DFT results

Ni2Sn2Al in P-3m1
functional: hybrid DFT (HSE06)
computed VBM–CBM gap: 0.00 eV

tetragonal Y$_5$Si$_2$Sb in #140
functional: DFT (r2SCAN)
saturation magnetization: 0.11 T
spin polarization at the Fermi level: 57 %

tetragonal ScNiRhSi$_3$ in #139
functional: DFT (r2SCAN)
⟨V$_{Bader}$⟩(Sc): 10.9 Å³
⟨V$_{Bader}$⟩(Ni): 15.6 Å³
⟨V$_{Bader}$⟩(Rh): 18.5 Å³
⟨V$_{Bader}$⟩(Si): 14.7 Å³

CsSmMnSe3 in Cmcm, (010) surface, ending in Cs over 2 Se
functional: r2SCAN+rVV10
surface energy γ: 0.37 J m-2

monoclinic FeTiO$_3$ (iron(II) titanate) in #9
functional: r2SCAN+U
Néel temperature: 53 K
T$_{ord}$ (mean field): 85 K
Curie–Weiss temperature: -95 K
bandwidth of the spin-wave dispersion: 12 meV
fastest spin-wave speed: 4.5 km/s
minimum magnon velocity v$_{min}$: 1.8 km/s
experimental value: FeTiO3 (ilmenite, R-3): Néel temperature = 57.35 K, Curie-Weiss temperature = 17 K

monoclinic SrLaFeRuO$_6$ in #7
functional: r2SCAN+U and HSE06
C44: 81.6 GPa
C55: 73.2 GPa
C66: 83.0 GPa
C15: -13.5 GPa
C25: 2.7 GPa
C35: 5.2 GPa

triclinic K$_2$Zn(H$_2$P$_2$O$_7$)$_2$·2H$_2$O in #2, K self-interstitial (K$_{\mathrm{i}}$), in the growth that favours it most
functional: r2SCAN with HSE06 band edges
E$_{form}$ at the VBM (q = +1): -1.57 eV

NaHg2GaS4 in I-42m, +0.75% biaxial strain in the (001) plane
functional: DD-r2SCANH
computed VBM–CBM gap: 1.84 eV

rhombohedral Ca$_3$VCl$_8$ in #166
functional: r2SCAN+U+rVV10
maximum spin moment within an atomic sphere: 2.54 μ_B

monolayer GeSe stacked on monolayer PtSe$_2$
functional: r2SCAN+rVV10 with HSE06 band edges
remark: this method failed a lab check: barrier for holes
VBM of PtSe$_2$ relative to GeSe: -0.701 eV

orthorhombic Hf$_5$CrRu$_4$ in #51
functional: DFT (r2SCAN)
enthalpy of formation: -0.66 eV per atom

monoclinic NiPdTe$_3$ in #6
functional: DFT (r2SCAN)
principal component of the electric field gradient at the nickel site: 0.91 ×10²¹ V/m²
EFG asymmetry parameter η at the Ni site: 0.57
absolute value of the nuclear quadrupole coupling constant of nickel: 3.57 MHz
maximum nickel nuclear quadrupole resonance (NQR) frequency: 1.88 MHz
principal component of the electric field gradient at the palladium site: -1.24 ×10²¹ V/m²
EFG asymmetry parameter η at the Pd site: 0.64

trigonal LiMgAlH$_6$ in #150
functional: DFT (r2SCAN)
hole effective mass in the ab plane: 2.0 m_0
m$_h$* (∥ c): 1.2 m_0

rhombohedral NiPS$_3$ (nickel phosphorus trisulfide) in #148
functional: r2SCAN+rVV10
computed VBM–CBM gap: 1.54 eV
experimental value: NiPS3 (C2/m): band gap = 1.6 eV

orthorhombic Pd$_6$Ag$_5$Bi in #65
functional: DFT (r2SCAN)
nearest-neighbour bond length d(Pd–Ag): 2.75 Å
nearest-neighbour bond length d(Pd–Bi): 2.80 Å

orthorhombic Mn$_2$PdAu$_3$ in #65
functional: DFT (r2SCAN)
nearest-neighbour bond length d(Mn–Au): 2.79 Å
nearest-neighbour bond length d(Pd–Au): 2.81 Å

monoclinic Ag$_5$InF$_8$ in #12, positive charge carriers (holes)
functional: r2SCAN with spin–orbit coupling
remark: The undoped crystal's own electrons and holes change the coefficient by 10 μV/K or more up to 10¹⁸ per cm³ at 600 K and up to 10²⁰ at 900 K, and the second set's often at heavier doping and lower temperature too. Those values, of which some even have their sign reversed, hang on the gap, and on giving electrons and holes the same relaxation time. r2SCAN usually makes a gap too narrow. HSE06 gives these bands a gap of 2.23 eV; The holes are so heavy that they may hop rather than move in bands, which the calculation assumes
Seebeck coefficient S at T = 900 K and doping concentration 1e+18 cm⁻³: -451 uV/K
Seebeck coefficient S at T = 900 K and doping concentration 1e+19 cm⁻³: -278 uV/K
Seebeck coefficient S at T = 900 K and doping concentration 1e+20 cm⁻³: 425 uV/K
Seebeck coefficient S at T = 900 K and doping concentration 1e+21 cm⁻³: 268 uV/K

orthorhombic SnSi$_3$ in #44, -1.6% uniaxial strain along [001]
functional: DFT (PBEsol)
remark: without LO-TO splitting
ω$_{max}$(Γ): 465 cm⁻¹

orthorhombic VOCl$_3$ in #62
functional: r2SCAN+rVV10
incompressibility: 9 GPa

orthorhombic CuMnCrS$_4$ in #74
functional: DFT (r2SCAN)
u$_{rms}$(Cu) along a at 298 K: 0.089 Å
RMS atomic displacement (Cu, b axis, 298 K): 0.096 Å
√⟨u_c²⟩ of Cu at 298 K: 0.092 Å
u$_{rms}$(Mn) along a at 298 K: 0.075 Å
RMS atomic displacement (Mn, b axis, 298 K): 0.077 Å
√⟨u_c²⟩ of Mn at 298 K: 0.074 Å

rhombohedral TaW$_6$ in #148
functional: DFT (r2SCAN)
enthalpy of formation: -0.05 eV per atom

tetragonal YPdGa$_3$ in #119
functional: DFT (r2SCAN)
shear modulus μ: 38.3 GPa
Young's modulus: 102 GPa
lateral contraction ratio ν: 0.33
theoretical density: 7.39 g cm⁻³
hydrostatic bulk modulus: 102 GPa
universal elastic anisotropy index: 0.06

tetragonal Ag$_3$Mg$_2$F$_7$ in #139
functional: DFT (r2SCAN)
silver 4d occupation number per atom: 10
occupied Ag 4d band centre relative to the VBM: -0.67 eV
fluorine 2p occupation number per atom: 5.8
occupied F 2p band centre relative to the VBM: -3.50 eV

trigonal NaLiMoCl$_6$ in #163
functional: r2SCAN+U
EFG asymmetry parameter η at the Mo site: 0.00
absolute value of the nuclear quadrupole coupling constant of molybdenum: 8.30 MHz
maximum molybdenum nuclear quadrupole resonance (NQR) frequency: 2.49 MHz
principal component of the electric field gradient at the chlorine site: 12.1 ×10²¹ V/m²
EFG asymmetry parameter η at the Cl site: 0.38
absolute value of the nuclear quadrupole coupling constant of chlorine: 23.9 MHz